According to r2SCAN meta-GGA, orthorhombic Cs3NaRe6(CN)6Se8 (Pmn21, No. 31) has a theoretical bandgap energy of 2.2 eV.

As measured, GeTe (R3m) has a band gap of 0.6 eV (distorted rock salt). At the HSE06 hybrid DFT level, α-germanium telluride (R3m, No. 160) shows a theoretical bandgap energy of 0.8 eV.

According to r2SCANh, Cu16In8Al7TcS32 (P-4) has a theoretical bandgap energy of 1.5 eV.

According to HSE06+D3, rhombohedral BiScTe3 (R3m, No. 160) has a theoretical bandgap energy of 0.7 eV.

According to HSE06 hybrid DFT, Ca2Fe(PO4)2·2H2O (P-1) has a theoretical bandgap energy of 4.3 eV.

When unstrained RuAl (Pm-3m) is measured, the band gap is 0 eV (metallic, no gap). At the HISS level, cubic ruthenium aluminide (P213, No. 198) (in the unit cell of PtAl) shows a theoretical bandgap energy of 0.0 eV.

At the DFT (PBEsol) level, orthorhombic Ba2Ti2O5 (Pmmm, No. 47) shows a theoretical bandgap energy of 0.0 eV.

According to HSE06 hybrid DFT, tetragonal MnFe4Co2Ni (I4/mmm, No. 139) has a theoretical bandgap energy of 0.0 eV.